formula; space group; system; functional; remark; result; measured
(112̄0) GaAl₄P₂As₃ surface; R3m; t_film = 4.0 Å; r2SCAN; -; specific surface energy 0.70 J/m²; -
perovskite TbMnO₃; -; -; r²SCAN+U; -; "stiffness matrix element C44 86.1 GPa; stiffness matrix element C55 81.4 GPa; stiffness matrix element C66 101 GPa"; -
ThRhH6; R-3m; -; r2SCAN; -; "EFG Vzz (H) 0.75 ×10²¹ V/m²; asymmetry parameter η of the H EFG tensor 0.62; magnitude of CQ(H) 0.052 MHz; highest pure quadrupole resonance frequency of hydrogen 0.047 MHz"; -
CuIn₄SnS₈; R3m; -; r2SCAN; -; "G 24.9 GPa; Young's modulus 67.0 GPa; lateral contraction ratio ν 0.34; ρ 4.76 g cm⁻³; bulk modulus of elasticity 71.5 GPa; universal anisotropy index (5G_V/GR + KV/KR − 6) 1.1"; -
C18H14N2S4; P21/c; -; r²SCAN+rVV10; -; "number of electrons in occupied 2p states per C atom 2.7; occupied C 2p band center relative to the valence band maximum -5.80 eV; number of electrons in occupied 1s states per H atom 0.6; occupied H 1s band center relative to the valence band maximum -6.27 eV; number of electrons in occupied 2p states per N atom 3.0; occupied N 2p band center relative to the valence band maximum -6.35 eV"; -
Ca₂ScSbO₆; P2₁/c; -; the RPA on the bulk modulus (on r²SCAN's orbitals); -; random phase approximation (RPA) bulk modulus B 166 GPa; -
TlAlF₄; C2/c; -; r2SCAN; -; mean atomic volume 13.6 Å³/atom; TlAlF4 (P4/mmm): volume 14.36 Å³/atom (diffraction)
epsilon-In₂S₃; -; N_S; r²SCAN with HSE06 band edges; -; "number of unpaired spins in charge state +3 0.00; number of unpaired spins in charge state +2 1; number of unpaired spins in charge state +1 0.00; number of unpaired spins in charge state -1 0.00"; -
KBiTeO₆; P312; -; r2SCAN; -; mean atomic volume 16.7 Å³/atom; -
AgCdAlTe₃; Cm; -; r²SCAN+rVV10 and r²SCAN; -; "Raman shift Δν̃ of the most intense peak 122 1/cm; percentage contribution of the strongest mode to the total integrated Raman intensity 28; absolute Raman scattering efficiency of the strongest line 1300 ×10⁻⁹ per cm per sr; differential Raman cross section per unit volume summed over all lines 4500 ×10⁻⁹ per cm per sr; ⟨ε∞⟩ 7.70"; -
SnGeSiO6; P312; -; optB88-vdW; -; effective mass of electrons 0.24 mₑ; -
PrBeN; Cmcm; -; r²SCAN+rVV10; -; "G 72 GPa; Young's modulus 178 GPa"; -
Li₄La₃Ge₄; Immm; -; r2SCAN; -; "average QTAIM atomic volume of Li 3.7 Å³; average QTAIM atomic volume of La 24.6 Å³; average QTAIM atomic volume of Ge 37.1 Å³"; -
SeS₂; P1; -; r²SCAN+rVV10; -; splitting of the top two valence bands 0.09 eV; -
Cs₂La₂US₆; C2/m; -; r²SCAN+rVV10; -; net magnetic moment μ 0.00 μ_B/atom; -
YHBrI; P6₃mc; +2% axial strain in the [0001] direction; r²SCAN+D3(BJ); without LO-TO splitting; highest Γ-point phonon frequency 1015 1/cm; -